Formula	Symmetry	System	Theory	Remark	Result	experiment
PdCr2O6	Pnnm	at 300 K	r2SCAN+U	-	cubic forces at classical thermal displacements percent of harmonic 13; four phonon percent of heat carrying phonons scattering 2; tunnelling percent of conductivity 1	-
ScAg on GaN(10-10)	-	-	r2SCAN with HSE06 band edges	this method failed its lab check	electron barrier 0.46 eV; hole barrier 2.69 eV	-
tetragonal NbVRu	#107	-	LDA	doubtful: it includes the strain energy of another functional's geometry	formation energy -0.17 eV/atom	-
Ba2LaFeO5	P21/c	-	r2SCAN+U	-	nearest neighbours (Fe–O) 1.87 Å; nearest neighbours (La–O) 2.35 Å; nearest neighbours (Ba–O) 2.66 Å	-
rhombohedral Cd5SSe2Te2	#160	-	PET-OMAD-S+D3(BJ) (machine-learned potential)	-	shear modulus (Hill average) 13.44 GPa; Young's modulus (Hill average) 37.11 GPa; elastic constant C11 75.15 GPa; elastic constant C12 42.11 GPa; elastic constant C13 37.53 GPa; elastic constant C33 82.83 GPa	-
tetragonal SrLaAu4Sn4	#99	1/1 superlattice	OFR2	-	density of states within about 0.4 eV of the Fermi level 0.397 states/eV per atom	-
orthorhombic CoZn2Ga	#59	-	r²SCAN	-	field gradient Vzz (Co) 2.14 ×10²¹ V/m²; field gradient's asymmetry (Co) 0.65; quadrupole coupling size (Co) 21.7 MHz; highest NQR line (Co) 4.44 MHz; field gradient Vzz (Zn) 1.82 ×10²¹ V/m²; field gradient's asymmetry (Zn) 0.65	-
a-Ge28As21Se51	-	-	r2SCAN with HSE06's shift	a learned potential made the glass	refractive index at 1550 nm 2.908	-
monoclinic MnAsSe4	#12	T = 300 K	r2SCAN+rVV10	-	frequency below which heat is carried in 100 nm grains (50%) 68 cm-1; frequency below which heat is carried in 100 nm grains (90%) 133 cm-1	-
Pm-3m TiIr3(100) on Imma Zn2SnO4(001) [spinel (100)]	-	-	r2SCAN+rVV10	-	shortest distance across 1.87 Å; interface dipole 0.942 eV	-
hexagonal Ca2Au2AsP	#187	-	r²SCAN	-	states at the Fermi level 0.030 per eV per atom	-
orthorhombic Ba2NpS4	#55	-	r2SCAN+rVV10	-	site moments (Np) 2.92 μB	-
tetragonal Hf3B2	#127	-	r2SCAN+SOC	-	density of states within about 0.2 eV of the Fermi level 0.899 states/eV per atom	-
monoclinic RuH2Cl6	#15	-	r2SCAN+rVV10	-	magnetic moment 0.22 μB/atom	-
zinc-blende GaSb	-	-	HSE06	-	volume 28.9 Å³/atom	-
HfAuZn	P-6m2	-	r²SCAN	-	mean Bader basin volume (Hf) 14.6 Å³; mean Bader basin volume (Au) 22.6 Å³; mean Bader basin volume (Zn) 15.0 Å³	-
tetragonal NbRh3In2	#123	-	r²SCAN	-	formation energy -0.49 eV/atom	-
monoclinic Bi2(AsO5)(OH)	#8	-	r²SCAN	-	hole mass (along a) 0.80 m_e; hole mass (along b) 0.99 m_e; hole mass (normal to the ab plane) 2.8 m_e	-
triclinic Sr11LaFe6Mo6O36	#1	-	r2SCAN+U	-	hole mass (along a) 0.76 m_e	-
hexagonal Er3CuSnS7	#173	-	HSE06	-	electronic permittivity 6.71; refractive index 2.59; birefringence 0.000; reflectance below the gap 0.196; electronic polarisability 39.2 Å³ per formula unit	-
W(110)–β-gallia-type Al2O3(100) interface	-	-	r2SCAN+rVV10	this method failed a lab check: a work of adhesion's change between two substrates	work of separation 0.900 J/m²; work of adhesion (at most twice the metal's surface energy) 0.896 J/m²; contact angle 140 degrees	-
tetragonal Nb7Au	#123	scandium replacing niobium (site 3 of 3), substitution level 1/28	SOGGA	-	density of states within about 0.4 eV of the Fermi level 0.878 states/eV per atom	-
hexagonal MgNH	#175	aluminum replacing magnesium, Wyckoff position 6k (0.13, 0.72, 0.5)	r2SCAN with HSE06 band edges	-	transition level above valence band (+1/0) 3.39 eV; transition level below conduction band (+1/0) 0.12 eV	-
orthorhombic CsBa2TaO5	#71	-	r2SCAN+D3(BJ)-ATM	-	mean electronic relative permittivity 3.989; long-wavelength refractive index (mean over directions) 1.997	-
L12 AuCu3	-	-	SCAN	-	volume 12.7 Å³/atom	volume 13.08 Å³/atom (diffraction)
orthorhombic Sr5LaZn6	#65	-	r²SCAN	-	mean Bader charge (Sr) 1.23 e; mean Bader charge (La) 1.13 e; mean Bader charge (Zn) -1.22 e	-
monoclinic NbVIr2Sn2	#6	-	r2SCAN shifted to the HSE06 gap	-	refractive index at 589 nm (along b) 7.22; refractive index at 589 nm (perpendicular to the ab plane) 7.23; refractive index at 589 nm (along a) 7.56	-
Li9Al4	C2/m	-	r²SCAN	-	reflectance (450 nm) 52 %; reflectance (550 nm) 46 %; reflectance (633 nm) 47 %; reflectance (650 nm) 48 %	-
cubic PtBiS	#198	-	r²SCAN	-	Poisson's ratio (Hill average) 0.345; longitudinal speed of sound in a polycrystal 3.688 km/s; transverse speed of sound in a polycrystal 1.795 km/s; elastic Debye temperature 216.2 K	-
I41/amd Sn(100) on Pmmn RuB2(001)	-	-	r2SCAN+rVV10	-	work of separation 2.87 J/m²; shortest distance across 2.40 Å; contact potential 0.443 eV	-
hexagonal MgRuP	#189	recoil-free γ-ray resonance absorption by ruthenium-99	r²SCAN	-	isomer shift against Ru metal (Ru) -0.49 mm/s; quadrupole coupling (Ru) 0.69 mm/s; field gradient Vzz (Ru) 8.87 ×10²¹ V/m²; field gradient's asymmetry (Ru) 0.44	-
Cs4AuICl2	I4/mmm	-	r2SCAN+rVV10	-	field gradient Vzz (I) 1.89 ×10²¹ V/m²; field gradient's asymmetry (I) 0.00; quadrupole coupling size (I) 31.5 MHz; highest NQR line (I) 9.44 MHz; field gradient Vzz (Cl) -0.026 ×10²¹ V/m²; field gradient's asymmetry (Cl) 0.00	-